First-principles data

potassium zinc tin selenide (K2ZnSn2Se6) in P4/ncc by r²SCAN+rVV10 => zz component of the Zn electric-field-gradient tensor in its principal axis system -0.42 ×10²¹ V/m², quadrupole asymmetry parameter for zinc 0.00, magnitude of C_Q(Zn) 1.23 MHz, frequency of the uppermost Zn NQR line 0.369 MHz, zz component of the Sn electric-field-gradient tensor in its principal axis system 8.28 ×10²¹ V/m², quadrupole asymmetry parameter for tin 0.35
SbAsTeSe2 in R3m, selenium on the tellurium site, at the allowed chemical potentials that minimize its formation energy by r²SCAN+rVV10 with HSE06 band edges => defect formation energy with E_F halfway between the VBM and CBM 0.24 eV
YAg3Ti4O12 in Im-3 by r²SCAN => zz component of the Ag electric-field-gradient tensor in its principal axis system 3.88 ×10²¹ V/m², quadrupole asymmetry parameter for silver 0.75, zz component of the Y electric-field-gradient tensor in its principal axis system 0.00 ×10²¹ V/m², zz component of the Ti electric-field-gradient tensor in its principal axis system -2.46 ×10²¹ V/m², quadrupole asymmetry parameter for titanium 0.00, magnitude of C_Q(Ti) 14.7 MHz
zirconium gallium boride (Zr6Ga2B) in P-62m by r²SCAN => Zr-4d N(E_F) per eV per Zr atom 1.36, Ga-4s N(E_F) per eV per Ga atom 0.025, Ga-4p N(E_F) per eV per Ga atom 0.51, B-2p N(E_F) per eV per B atom 0.39
iron sitting on aluminum or gallium sites where the Al0.25Ga0.75As layer meets the underlying GaAs(001), 1.56 × 10¹⁴ atoms per square centimeter by r²SCAN => substitutional impurity energy on the gallium site in the bulk region of Al0.25Ga0.75As, referenced to the principal interface site 0.01 eV, substitutional impurity energy on the aluminum site in the bulk region of Al0.25Ga0.75As, referenced to the principal interface site 0.01 eV
intermetallic MnPt10 in C2/m by r²SCAN => magnetization M 0.48 μB per atom
Y2Pd5Ag in Pbam by r²SCAN => imaginary part of the interband dielectric function at 0.5 eV 0.60, imaginary part of the interband dielectric function at 0.75 eV 0.35, imaginary part of the interband dielectric function at 1 eV 1.7, imaginary part of the interband dielectric function at 1.25 eV 7.8, imaginary part of the interband dielectric function at 1.5 eV 17, imaginary part of the interband dielectric function at 2 eV 25
Y2AuPd in Fm-3m, on the lattice of Y2RhPd by PBEsol => average DOS within approximately ±0.2 eV of the Fermi level 0.714 states/eV per atom, ⟨v_F⟩ 5.154 10⁵ m/s, isotropically averaged Drude plasma energy 6.249 eV, directionally averaged resistivity–mean free path product 8.370 10⁻¹⁶ Ω m²
C4H5AgN2 in P21/c, electrons as charge carriers by r²SCAN+SOC => Seebeck coefficient (1e+18 cm⁻³ doping, 300 K) -687 μV K⁻¹, Seebeck coefficient (1e+19 cm⁻³ doping, 300 K) -490 μV K⁻¹, Seebeck coefficient (1e+20 cm⁻³ doping, 300 K) -295 μV K⁻¹, Seebeck coefficient (1e+21 cm⁻³ doping, 300 K) -114 μV K⁻¹
W2MoSe3STe2 in Cm by PET-OMAD-S+D3(BJ) (machine-learned potential) => formation enthalpy -0.51 eV/atom
PtCo4Pd in P2/m by PET-OMat-S (machine-learned potential) => volume 12.7 Å^3/atom
Na5Fe2C2O14P2 in Pm by HSE06 => maximum absolute local magnetic moment on Fe (atomic-sphere integration) 4.03 Bohr magnetons
Ti4GaSb in P4/mcc by r²SCAN => DOS at the Fermi level 0.55 per eV per atom
P4/mmm TiAl(110) on C2/m Sb2AsS2(20-1) by r²SCAN+rVV10 (remark: this method failed a lab check: work of separation) => ideal work of separation 1.91 J/m²
magnesium oxide (MgO) by PBEsol0 => v_L (polycrystal) 9.980 km/s, shear sound speed (polycrystalline) 6.181 km/s, θ_D^el 972.6 K [measured: longitudinal speed of sound = 9.7 km/s (rock salt, polycrystal), transverse speed of sound = 6.04 km/s (rock salt, 293 K, Hill average of single-crystal constants, resonance), Debye temperature = 946 K (limit as T approaches 0 K)]
ordered InPSTe1.5Se1.5 in P1 by r²SCAN => average Te nearest-neighbor distance 2.465 Å
intermetallic Ba2AgZn3In4 in P-4m2 by r²SCAN => zz component of the Ba electric-field-gradient tensor in its principal axis system 2.77 ×10²¹ V/m², quadrupole asymmetry parameter for barium 0.29, magnitude of C_Q(Ba) 15.8 MHz, frequency of the uppermost Ba NQR line 8.02 MHz, zz component of the Ag electric-field-gradient tensor in its principal axis system 0.97 ×10²¹ V/m², quadrupole asymmetry parameter for silver 0.00
intermetallic Mg4Cu3Ga in P4/mmm by PBEsol => formation enthalpy -0.08 eV/atom
Cs6Ag3AuI2 in I4mm by DSH => computed E_g 0.88 eV
ThCr2Si2-type LaCo2P2 in I4/mmm, (001) surface, ending in half a plane of La over P by r²SCAN => surface relaxation Δz of the outer La atoms (relative to the slab center, outward positive) -0.41 Å
SiO2 in Ama2 by MACE-MPA-0 (machine-learned potential) => volume 15.9 Å^3/atom [measured: SiO2 (P3221): volume = 12.56 Å³/atom (diffraction)]
NbCuO3Cl in P-1 by r²SCAN+U => magnetization M 0.00 μB per atom
barium gallium antimonide (BaGa2Sb2) in Pnma by r²SCAN+rVV10 => first-neighbor distance r(Ga–Ga) 2.50 Å, distance between the nearest gallium and antimony atoms 2.66 Å, distance between the nearest barium and gallium atoms 3.36 Å
intermetallic Y2CuAu in Amm2 by r²SCAN => unscreened Drude plasma energy 3.76 eV, minimum principal-axis bare plasma energy ħω_p,min 3.25 eV, lowest plasmon energy 12.06 eV, −ε_1/ε_2 at 633 nm 0.79, solar absorptivity of the opaque material 37 %, visible light transmission (VLT) through a 10 nm film 41 %